Calculated properties

K3MgZn2As3O12 (C2, no. 5)
functional: DFT (PBEsol)
unit-cell edge length a: 17.66 Å
b-axis lattice constant: 7.763 Å
c-axis length: 5.587 Å
density: 3.150 g/cm³
average nearest-neighbour interatomic distance: 1.880 Å
β (conventional cell): 108.4 deg

D022 VAl3 (I4/mmm)
functional: r2SCAN meta-GGA
unit-cell edge length a: 3.744 Å
c-axis length: 8.241 Å
density: 3.791 g/cm³
average nearest-neighbour interatomic distance: 2.648 Å
experiment: a = 3.78, c = 8.322 Å (tetragonal)

Ba4RhAsBrCl (P2/m, no. 10), uniaxial strain ε = +2% along [010]
functional: r2SCAN meta-GGA
unit-cell edge length a: 7.975 Å
b-axis lattice constant: 4.730 Å
c-axis length: 8.151 Å
density: 4.824 g/cm³
average nearest-neighbour interatomic distance: 3.193 Å
minimum first-shell distance around Rh: 3.047 Å

CsNa2H3 (Immm, no. 71)
functional: r2SCAN meta-GGA
unit-cell edge length a: 4.202 Å
b-axis lattice constant: 4.734 Å
c-axis length: 11.81 Å
density: 2.572 g/cm³
average nearest-neighbour interatomic distance: 2.428 Å

silicon carbide (SiC) (P3m1, no. 156)
functional: HSE06 hybrid DFT
unit-cell edge length a: 3.073 Å
c-axis length: 12.57 Å
density: 3.238 g/cm³
average nearest-neighbour interatomic distance: 1.882 Å
minimum first-shell distance around C: 1.881 Å
maximum distance from C to its first-shell neighbors: 1.890 Å
experiment: SiC (mixed 4H and 6H, P63mc): density = 3.21 g/cm³ (ceramic, sintered with 1.5 wt% C added, about 0.6 wt% O in powder)

MgGeSb2O8 (C2/m, no. 12)
functional: HSE06 hybrid DFT
unit-cell edge length a: 8.612 Å
b-axis lattice constant: 5.529 Å
c-axis length: 6.350 Å
density: 5.149 g/cm³
average nearest-neighbour interatomic distance: 1.869 Å
β (conventional cell): 92.42 deg

MgSnIn4S8 (R3m, no. 160), Tl replacing In (4-fold site), substitution level 1/8
functional: r2SCAN meta-GGA
unit-cell edge length a: 7.825 Å
c-axis length: 19.18 Å
⟨d_NN⟩ (dopant site, 4-fold coordination): 2.798 Å
change in cell volume per atom: 2.033 %

NaLiZnSe2 (C2/m, no. 12)
functional: HSE06 hybrid DFT
unit-cell edge length a: 13.93 Å
b-axis lattice constant: 4.079 Å
c-axis length: 9.986 Å
density: 3.746 g/cm³
average nearest-neighbour interatomic distance: 2.600 Å
β (conventional cell): 127.7 deg

silicon disulfide (SiS2) (P2_1/c, no. 14), Sb replacing Si, substitution level 1/12
functional: r²SCAN+D3(BJ)
unit-cell edge length a: 6.332 Å
b-axis lattice constant: 7.761 Å
c-axis length: 5.930 Å
⟨d_NN⟩ (dopant site, 4-fold coordination): 2.481 Å
change in cell volume per atom: 3.119 %

Ta2RuRhGaAl (Amm2)
functional: r2SCAN meta-GGA
unit-cell edge length a: 5.332 Å
b-axis lattice constant: 4.436 Å
c-axis length: 7.672 Å
density: 12.13 g/cm³
average nearest-neighbour interatomic distance: 2.577 Å
Rh–neighbour distance averaged over the 11 closest atoms: 2.763 Å

WOF4 (P-1)
functional: optB88-vdW
unit-cell edge length a: 5.040 Å
b-axis lattice constant: 8.621 Å
c-axis length: 8.651 Å
unit cell angle ∠(b, c): 112.59 deg
crystallographic angle β: 93.94 deg
lattice angle γ: 94.09 deg

V2GeC (P63/mmc)
functional: rVV10
unit-cell edge length a: 3.029 Å
c-axis length: 12.244 Å
experiment: a = 3.003 Å (powder, X-ray diffraction)

In2Ga2AlAs5 (R3m)
functional: r2SCAN meta-GGA
unit-cell edge length a: 4.133 Å
c-axis length: 50.75 Å
density: 5.113 g/cm³
average nearest-neighbour interatomic distance: 2.488 Å

chalcopyrite magnesium germanium arsenide
functional: r2SCAN meta-GGA
unit-cell edge length a: 5.957 Å
c-axis length: 11.11 Å
density: 4.158 g/cm³
average nearest-neighbour interatomic distance: 2.482 Å

CuCdGaS3 (Cm, no. 8), (001)-plane biaxial strain: -3%
functional: r2SCAN meta-GGA
unit-cell edge length a: 12.47 Å
b-axis lattice constant: 3.733 Å
c-axis length: 5.724 Å
density: 4.710 g/cm³
average nearest-neighbour interatomic distance: 2.299 Å
minimum first-shell distance around Ga: 2.243 Å

Hf5Se9Te (P3m1), -2% biaxial strain in the (0001) plane
functional: r²SCAN+D3(BJ)
unit-cell edge length a: 3.687 Å
c-axis length: 31.61 Å
density: 7.722 g/cm³
average nearest-neighbour interatomic distance: 2.660 Å
minimum first-shell distance around Hf: 2.624 Å
maximum distance from Hf to its first-shell neighbors: 2.857 Å